{"compound": "Ba4OSb2", "space_group": "I4mm", "method": "r²SCAN, for one domain at 0 K", "absolute value of the piezoelectric charge constant d_33 along the c axis [pC/N]": 16.0}
{"compound": "BaS3Te", "space_group": "R3m", "method": "r²SCAN", "magnetic moment per atom [μ_B/atom]": 0.00}
{"compound": "AuCl2Li", "space_group": "R-3m", "method": "HSE", "theoretical E_g [eV]": 3.91}
{"compound": "I6NaRb2Sc", "space_group": "Fm-3m", "method": "r²SCAN+rVV10", "highest hole effective mass in any crystal direction [mₑ]": 1.19, "energy separation to the next band at the valence band maximum [eV]": 0.00, "minimum energy separation to the next conduction band for states near the CBM [eV]": 0.00, "minimum energy spacing between the highest and second-highest valence bands near the band edge [eV]": 0.00, "abs(E_c↑ − E_c↓) [eV]": 0.00, "splitting between the spin-up and spin-down valence band maxima [eV]": 0.00}
{"compound": "wurtzite ZnO", "space_group": "P63mc", "method": "GGA-PBEsol", "softest optical mode frequency at q = 0 (negative if unstable) [cm⁻¹]": 94.79, "mean κ_lat (T = 300 K) [W/(m K)]": 46.47, "κ_L perpendicular to c at 300 K [W/(m K)]": 44.13, "κ_L,c(300 K) [W/(m K)]": 51.15, "lattice thermal conductivity (κ_xx + κ_yy + κ_zz)/3 at 300 K with one isotope per element [W/(m K)]": 51.67, "lab value": "thermal conductivity 54 W/(m K) (300 K, handbook value), thermal conductivity 60 W/(m K) (wurtzite, in the basal plane), thermal conductivity 54 W/(m K) (single crystal, along c, 300 K)"}
{"compound": "O6Pd2Te", "space_group": "P312", "system": "transition: Néel", "method": "r²SCAN linear response, mean field", "Néel temperature in the mean-field approximation (linear response) [K]": 143}
{"compound": "InO6Sr2Ta", "space_group": "Fm-3m", "method": "PBEsol, harmonic", "lowest zone-centre optic phonon wavenumber calculated with PBEsol (negative when imaginary) [cm⁻¹]": -176, "highest Γ-point phonon frequency without LO-TO splitting (PBEsol) [cm⁻¹]": 865, "minimum phonon wavenumber over wave vectors that double the unit cell (DFT-PBEsol, negative when imaginary) [cm⁻¹]": -164, "PBEsol frequency of the most unstable phonon mode (negative, or 0 if no mode is unstable) [cm⁻¹]": -176, "maximum phonon frequency (PBEsol) [cm⁻¹]": 865}
{"compound": "GaS", "space_group": "C2/m", "method": "HSE", "theoretical E_g [eV]": 2.30, "lab value": "GaS (β): band gap 2.5 eV (indirect)"}